DFT results

Q: What does PBE+D3(BJ) give for a two-dimensional crystal of edgarbaileyite (Hg$_{6}$Si$_{2}$O$_{7}$) (2 layers)?
A: The cleavage energy is 0.97 J/m2.

Q: What does r2SCAN meta-GGA give for iodine bromide (Cmcm, no. 63)?
A: The high-frequency relative permittivity is 5.93.

Task: estimate the GGA-PBEsol result for 3R-silver indium oxide (at 10 GPa).
Answer: lowest q = 0 optical phonon frequency ν$_{opt}$ (minus sign if imaginary) 78.20 cm^-1

Q: What does r2SCAN+rVV10 give for NaMgSb (Pnma, no. 62)?
A: The electron DOS mass is 1.44 mₑ, the electron effective mass in the lightest direction is 0.40 mₑ, the electron effective mass in the heaviest direction is 0.70 mₑ, the vertical energy gap from the conduction band edge to the next band up is 0.73 eV, the DOS effective mass m$_{d}$* for holes is 1.15 mₑ and the effective hole mass m$_{h}$* along the direction of smallest mass is 0.28 mₑ.

Task: estimate the GGA-PBEsol result for TaVN (P4/nmm, no. 129).
Answer: K$_{0}$ 301 GPa

Experimentally, unstrained InN (P63mc) has a volume of 15.39 Å³/atom (diffraction).
Q: What does PBE+D4 give for w-indium(III) nitride (+0.5% uniaxial strain along [0001])?
A: The atomic volume is 15.7 A^3/atom.

Q: What does WC give for anti-CdI2-type tantalum hemicarbide (-3.6% biaxial strain in the (0001) plane, other dimensions held) (remark: doubtful)?
A: The mean magnitude of the group velocity on the Fermi surface is 3.898 10⁵ m/s.

Experiment gives NaBr (Fm-3m) at ambient pressure a band gap of 7.7 eV (single crystal).
Q: What does HSE06@PBE give for B1 sodium bromide (at 2 GPa)?
A: The computed smallest direct gap is 5.610 eV.

Task: estimate the r2SCANh result for tetragonal Ba3 Cd1 N2 O1 (#123).
Answer: ΔH$_{f}$ -1.07 eV per atom

Q: What does the Bethe-Salpeter equation (on r2SCAN's bands) give for zircon-type scandium arsenate (I4$_{1}$/amd, no. 141) (gap: G0W0)?
A: The BSE binding energy of the lowest singlet exciton is 0.647 eV, the energy offset ΔE of the lowest optically bright exciton from the lowest singlet state is 443 meV, the splitting between the lowest singlet and the first non-dark singlet is 336 meV, the total oscillator strength of the lowest bright exciton is 0.11 per nm³ and the f$_{osc}$ (first bright exciton, optimal polarization) is 0.3 per nm³.

Task: estimate the r2SCAN+rVV10 result for dichromium trisulfide (R-3c, no. 167).
Answer: electron effective mass m* 1.81 mₑ

Task: estimate the PET-MAD (on structures that it relaxed, not DFT) result for the (110) surface of TiP2 (I4/mcm).
Answer: H$_{2}$O dissociation barrier starting from the gas-phase molecule, with energies and relaxed structures from a machine-learned interatomic potential 0.00 eV and H$_{2}$O dissociation barrier from the adsorbed state, with energies and relaxed structures from a machine-learned interatomic potential 0.47 eV

Q: What does r2SCAN meta-GGA give for NiCuSb (P63/mmc)?
A: The mass density is 8.97 g cm⁻³, the ΔE vs. competing phases is 389 meV per atom, the crystal binding energy relative to isolated atoms is 3.48 eV per atom and the DOS(E$_{F}$) is 0.41 per eV per atom.

Task: estimate the PBE0 result for AuAlTeSe (Pmm2, no. 25) (at 4 GPa).
Answer: computed smallest direct gap 0.362 eV

Q: What does PBEsol with the coupling to phonons give for Li2AgGe2 (I41/amd)?
A: The electronic specific heat coefficient γ is 3.01 mJ/(mol K²).

Q: What does GGA-PBEsol give for fluorite-type lutetium dihydride (Fm-3m, no. 225) (at 8 GPa)?
A: The total EPC strength λ is 0.257 and the electron mean free path λ (300 K) is 12.71 nm.

Q: What does the Wannier-Mott model (on r2SCAN's masses and permittivity) give for spinel zinc aluminum selenide?
A: The effective Bohr radius of the Mott-Wannier exciton is 20.5 Å and the Wannier–Mott exciton Rydberg energy Ry* is 0.050 eV.

Q: What does r2SCAN meta-GGA give for Cu2Fe4S7 (C2)?
A: The ΔH$_{f}$ is -0.52 eV per atom.

Q: What does r2SCAN+rVV10 give for cubic cesium silver iron chloride?
A: The atomic volume is 26.4 A^3/atom.

Task: estimate the GGA-PBEsol result for rhombohedral antimony (R-3m, no. 166) (-1% uniaxial strain along [1-100]).
Answer: mean transverse normal strain 0.341 %

Q: What does r2SCAN meta-GGA give for ordered Na$_{0.25}$Li$_{0.75}$BO$_{2}$ (P1, no. 1)?
A: The mass density is 2.18 g cm⁻³, the ΔE vs. competing phases is 41 meV per atom and the crystal binding energy relative to isolated atoms is 5.82 eV per atom.

Task: estimate the GFN1-xTB (tight binding) result for zincblende beryllium telluride (-1% uniaxial strain along [111]).
Answer: atomic volume 21.3 A^3/atom

In the lab, Cd0.5Zn0.5Se (alloy, F-43m) at ambient pressure shows a band gap of 2.1 eV (experimental value quoted from Adachi's 2009 compilation).
Q: What does HSE06@PBE give for ordered Cd$_{0.5}$Zn$_{0.5}$Se (P-4m2, no. 115) (at 2 GPa)?
A: The computed smallest direct gap is 1.829 eV.

Q: What does r2SCAN+rVV10 give for BaRuO$_{5}$ (R32, no. 155)?
A: The mass density is 5.31 g cm⁻³ and the crystal binding energy relative to isolated atoms is 4.78 eV per atom.

Q: What does r2SCAN meta-GGA give for LiCd (P6$_{3}$/mmc, no. 194)?
A: The mass density is 5.11 g cm⁻³, the ΔE vs. competing phases is 106 meV per atom, the crystal binding energy relative to isolated atoms is 1.48 eV per atom and the DOS(E$_{F}$) is 0.46 per eV per atom.

Task: estimate the HSE06 hybrid DFT result for CoTeCl (C2/m, no. 12).
Answer: computed smallest direct gap 1.93 eV

Q: What does r2SCAN+D4 give for SiH$_{2}$F$_{2}$ (P2$_{1}$/c, no. 14)?
A: The atomic volume is 13.2 A^3/atom.

Task: estimate the r2SCAN+rVV10 result for half-Heusler NaZnAs.
Answer: mass density 4.50 g cm⁻³, ΔE vs. competing phases 149 meV per atom and crystal binding energy relative to isolated atoms 2.34 eV per atom

Q: What does GGA-PBEsol give for SrIn$_{3}$Sn (I4mm, no. 107)?
A: The mass density is 6.20 g cm⁻³ and the DOS(E$_{F}$) is 0.33 per eV per atom.

Q: What does PBEsol+DMFT at 600 K with a fixed double counting, paramagnetic give for Mn$_{2}$ZrSn (Fm-3m, no. 225) (double counting: fixed, kelvin: 600)?
A: The computed paramagnetic-phase band gap from dynamical mean-field theory is 0.0 eV, the maximum single-axis long-lived local moment of the paramagnetic phase from DMFT is 2.6 μB and the largest instantaneous local magnetic moment along one axis from DMFT is 3.04 μB.

Q: What does AM05 give for CdCrMnO$_{4}$ (C2/c, no. 15)?
A: The computed smallest direct gap is 0.542 eV.

In experiments on Hg5In2Te8 (cubic, sphalerite type, F-43m), the density is 7.4069 g/cm³ (calculated from lattice parameter).
Q: What does r2SCAN+rVV10 give for Hg5In2Te8 (I-4m2)?
A: The mass density is 7.18 g cm⁻³, the ΔE vs. competing phases is -4 meV per atom and the crystal binding energy relative to isolated atoms is 2.20 eV per atom.